Simulation summary

When unstrained Li3P (P63/mmc) is measured, the volume is 14.63 Å³/atom (167 K, diffraction). Within PBEsol+D3, hexagonal Li3P in P63/mmc (+1% biaxial strain in the (0001) plane) is found to have an average volume per atom of 14.3 A^3/atom.

tetragonal Be₃P₂ in I4̄2d was studied in HSE, where its computed band gap equals 1.40 eV.

Within rigid-ion Morse (force field), monoclinic ZnSnO₃ in C2/m is found to have a bulk modulus K of 150 GPa.

trigonal Ni₅Zr₃Te₆ in P3 was studied in r2SCAN+rVV10, where its magnetization M equals 0.00 μB/atom.

Within r2SCAN+rVV10, trigonal Nb₂SiI₂ in P3̄m1 is found to have an average volume per atom of 25.5 A^3/atom.

Within r²SCAN, tetragonal ScMoGe in P4/nmm is found to have an average volume per atom of 17.7 A^3/atom.

AgPt2Se3 in P-3m1 was studied in HSE, where its computed band gap equals 0.56 eV.

Within r2SCAN+rVV10, orthorhombic ScHI₂ in Immm is found to have a theoretical density of 4.30 g/cm3, a decomposition energy (negative if stable) of 120 meV atom⁻¹ and a cohesive energy of 3.39 eV atom⁻¹.